First-principles data

CaZn in P4/mmm, No. 123 by DFT-LDA => density of states within about 0.4 eV of the Fermi level 0.702 states/eV per atom
ScTa₂S₆ in C2/m, No. 12 by r2SCAN+rVV10 => plasma frequency 2.70 eV, rms Fermi velocity 3.99 ×10⁵ m/s, resistivity times mean free path 29.2 ×10⁻¹⁶ Ω m², lowest plasma frequency 0.89 eV, highest plasma frequency 4.13 eV, resistivity times mean free path along best axis 13.4 ×10⁻¹⁶ Ω m²
Cs₂CdPb in Cmcm, No. 63, cesium-site potassium, K doping level: 25% by DD-RSH-CAM => calculated widest gap near the Fermi level 0.607 eV, calculated gap between filled and empty levels 0.607 eV
InAl₂N₃ in Cc, No. 9 by r2SCAN meta-GGA => elastic constant (C46) -43.1 GPa
YScNi₄ in F4̄3m, No. 216 by r2SCAN meta-GGA => permittivity at 633 nm (ε1) -16, permittivity at 633 nm (ε2) 24
In₆N₃PAs₂ in P31m, No. 157 by DFT (PBEsol) => density of states within about 0.4 eV of the Fermi level 0.155 states/eV per atom
lead monoselenide (PbSe) in Pm3̄m, No. 221, at p = 2 GPa by HSE06 hybrid DFT => volume 25 Å³/atom; vs measured: PbSe (Fm-3m) at ambient pressure: volume 28.71 Å³/atom (diffraction)
YRhSi₂ in Cmcm, No. 63 by r2SCAN meta-GGA => elastic constant (C11) 174 GPa, elastic constant (C12) 91.6 GPa, elastic constant (C13) 93.4 GPa, elastic constant (C22) 220 GPa, elastic constant (C23) 133 GPa, elastic constant (C33) 183 GPa
Y₄Ni₃Zn in Pmm2, No. 25 by fully quasi-harmonic phonons in HSE06 (with r2SCAN's k-mesh correction) => mean linear thermal expansion at 300 K in the full quasi-harmonic approximation by HSE06 13.5 10⁻⁶/K
SrCuScS₃ in Cmcm, No. 63, strontium-site lithium by r2SCAN with HSE06 band edges => transition level above valence band (0/-1) 0.03 eV, transition level below conduction band (0/-1) 1.86 eV
Cu₃GaO₆ in P2₁/c, No. 14 by r2SCAN meta-GGA => largest atomic moment 0.89 μB, magnetisation 0.00 T
a-La₂O₃-GeO₂-TiO₂-Ta₂O₅ (molar ratio 20.1:35.1:35.1:9.7) by r2SCAN meta-GGA (remark: a learned potential made the glass) => static dielectric constant 18.898
V₃Mo₄ in R3̄, No. 148 by PET-OMAD-S (machine-learned potential) => formation energy -0.1 eV/atom
Cs2Ga2TeS3 in Cm by r2SCAN+rVV10 => formation energy -1.1 eV/atom
La₂YCu₃O₆ in C2/m, No. 12 by MACE-MPA-0 (machine-learned potential) => volume 18 Å³/atom
Al₂GaTe₃ in C2/m, No. 12 by HSE06+D3 => volume 32 Å³/atom